DFT results

With DFT-r2SCAN, we obtain for Hf4PdAg (space group P4/mmm) an intensity reflection coefficient at 450 nm of 52 %, an intensity reflection coefficient at 550 nm of 57 %, an intensity reflection coefficient at 633 nm of 52 % and an intensity reflection coefficient at 650 nm of 52 %.
With DFT-r2SCAN, we obtain for Mg2CoNiGe2 (space group Ibam, #72) a germanium 4p occupation number per atom of 3.7 and a centre of gravity of the occupied Ge 4p states with respect to the Fermi energy of -3.45 eV.
Calculations on TiNb3(PO4)6 (space group P1) with DFT-HSE06 yield a calculated smallest direct band-gap energy Eg,dir of 1.19 eV.
With DFT-r2SCAN, we obtain for FeCo2 (space group P4/mmm, #123) a net magnetization of 2.21 μB per atom.
With the study of adsorption in BEEF-vdW (on RPBE's structures), we obtain for the (110) face of MgAg2In (space group Fm-3m, #225) a σ(E_ads) of COOH from the BEEF-vdW ensemble of 0.25 eV, a σ_BEEF-vdW(ΔE_ads(COOH) − ΔE_ads(HCOO)) of 0.22 eV and a σ(E_ads) of HCOO from the BEEF-vdW ensemble of 0.37 eV.
With DFT-r2SCAN, we obtain for the (001) face of LaRhPd (space group Imma, #74) (a half layer of Rh termination above La) a surface formation energy of 1.36 J m-2.
Calculations on Sr3EuN2Cl2 (space group Cm, #8) with DFT-r2SCAN yield a fully spin-polarised energy range at the top of the valence band of 2.05 eV and an energy separation between the spin-up and spin-down conduction band minima of 0.14 eV.
Calculations on magnesium hydroxyfluoride (space group Pnma, #62) with DFT-r2SCAN yield an elastic constant C11 of 165 GPa, an elastic constant C12 of 50.3 GPa, an elastic constant C13 of 43.9 GPa, an elastic constant C22 of 184 GPa, an elastic constant C23 of 30.0 GPa and an elastic constant C33 of 105 GPa.
Calculations on Tl2VIBr5 (space group Imm2, #44) with r²SCAN+U+rVV10 yield an electron effective mass parallel to the layers of 1.2 m0, a DOS effective mass md* of the conduction band of 2.3 m0, a Nc at 300 K of 8.5e+19 cm⁻³, an energy distance to the next-lowest conduction band with the same spin orientation of 0.10 eV, an effective mass of holes of 0.86 m0 and an intralayer hole effective mass of 0.92 m0.
Calculations on non-crystalline Si22Al15.9O51N11.2 with r²SCAN+rVV10 (remark: a learned potential made the glass) yield an average Born effective charge of Al of 2.76 e, an average Born effective charge of N of -2.07 e, an average Born effective charge of O of -1.77 e and an average Born effective charge of Si of 3.18 e.
As measured, unstrained AlPO4 (P3121) has a volume of 12.86 Å³/atom (diffraction). Calculations on aluminum phosphate (space group P6422, #181) (-2% biaxial strain in the (0001) plane) with DFT-PBEsol yield a cell volume per atom of 14.2 Å³/atom.
With HSE06+D3, we obtain for MAX-phase chromium aluminum carbide a formation energy of 0.07 eV/atom.